W2VSe6 in Cm by rev-vdW-DF2 → heat of formation -0.6 eV per atom
KAtBr4 in I4/mcm by r2SCAN+rVV10 → heat of formation -0.8 eV per atom
Ce5Sn3 in I4/mcm by r²SCAN → heat of formation -0.7 eV per atom
Ti2V2GaC3 in P63/mmc by r²SCAN → heat of formation -0.8 eV per atom
C3H10Cl2N2Pd in Pbcm by r2SCAN+rVV10 → heat of formation -0.4 eV per atom
La2CuAg3 in Pmm2 by r²SCAN → heat of formation -0.3 eV per atom
Hf2AuAg3 in P4mm by HSE (remark: doubtful: it includes the strain energy of another functional's geometry) → heat of formation -0.1 eV per atom
RaZn2P2 in P-3m1 by HSE (remark: doubtful: it includes the strain energy of another functional's geometry) → heat of formation -0.7 eV per atom
LaTi4Pd2 in P4/nmm by r²SCAN → heat of formation -0.3 eV per atom
CdRh2Se4 in Fd-3m by r²SCAN → heat of formation -0.6 eV per atom
YGa2Sb in P4/mmm by r²SCAN → heat of formation -0.5 eV per atom
Cs2TiIBr5 in I4mm by r2SCAN+rVV10 → heat of formation -1.7 eV per atom
TaWMo2Si8 in Pmmm by HSE → heat of formation -0.5 eV per atom
LuAgOSe in P4/nmm by GGA-PBEsol → heat of formation -1.9 eV per atom
PdAuCu2In8 in I4/mmm by GGA-PBEsol → heat of formation -0.2 eV per atom
ScMnSi in P4/nmm by mBEEF (remark: doubtful: it includes the strain energy of another functional's geometry) → heat of formation -0.6 eV per atom
AgMgRuF6 in P-31c by r²SCAN → heat of formation -2.3 eV per atom
In2Al3As4Sb in R3m by LDA → heat of formation -0.3 eV per atom
Co4Ga3Pb in P4/mmm by GGA-PBEsol → heat of formation -0.1 eV per atom
TiSnNbO6 in P-31c by r2SCAN+U → heat of formation -2.7 eV per atom
U2MnC3 in Immm by r²SCAN → heat of formation -0.3 eV per atom
Zr5Li in P4/mmm by LDA → heat of formation 0.1 eV per atom
C10H12N2 in P-1 by rVV10 → heat of formation -0.1 eV per atom
BiSbTeSe2 in R3m by r²SCAN → heat of formation -0.3 eV per atom
LaCoC2 in Amm2 by r²SCAN → heat of formation -0.3 eV per atom
SrSbO3 in P21/c by r²SCAN → heat of formation -2.2 eV per atom
SrTe2 in I4/mcm by rev-vdW-DF2 → heat of formation -1.2 eV per atom
L12 FePd3 by r2SCAN+D3 → heat of formation -0.1 eV per atom; vs lab value: formation enthalpy = -63.99 kJ/mol (high-temperature direct synthesis calorimetry)
Li2BaSi in Pmmn by r²SCAN → heat of formation -0.3 eV per atom
Ba2GaMoO6 in I4/mmm by r2SCAN+U → heat of formation -2.6 eV per atom
Sr2InRh3O8 in R3m by SevenNet-l3i5 (machine-learned potential) → heat of formation -1.4 eV per atom
AuTlI4 in C2/m by rev-vdW-DF2 → heat of formation -0.5 eV per atom